First-principles data

[hybrid DFT (HSE06)] Cd2Zn3S3Te2 in Cm: calculated band-gap energy = 1.46 eV
[hybrid DFT (HSE06)] SrAl₂S₂Se₂ in Cccm: calculated band-gap energy = 4.36 eV
[hybrid DFT (HSE06)] Mn₂BrF₃ in P3̄m1: calculated band-gap energy = 4.31 eV
[hybrid DFT (HSE06)] Sc₃I₇Br in P3m1: calculated band-gap energy = 0.00 eV
[hybrid DFT (HSE06)] Li3Ir2H9 in P63/mmc: calculated band-gap energy = 2.94 eV
[r²SCAN+D3(BJ)] V5S4Se6 in P3m1: calculated band-gap energy = 0.00 eV
[hybrid DFT (HSE06)] Cu2WO4 in P-1: calculated band-gap energy = 2.35 eV [lab value: Cu2WO4 (P1): band gap 1.97 eV (powder, diffuse reflectance)]
[DFT (r2SCAN)] intermetallic RhAl₃ in P6₃/mmc: calculated band-gap energy = 0.00 eV
[DFT (r2SCAN)] alpha-PbO2-type MgF₂: calculated band-gap energy = 8.27 eV [lab value: MgF2 (P42/mnm): band gap 12.0 eV]
[hybrid DFT (HSE06)] C₁₄H₁₀IN in Cc: calculated band-gap energy = 4.13 eV
[CAM-B3LYP] silver copper aluminum telluride (AgCuAl₂Te₄) in I4̄: calculated band-gap energy = 4.55 eV
[DFT (r2SCAN)] Ca₂Ti₂O₅Se₂ in C2/m: calculated band-gap energy = 0.35 eV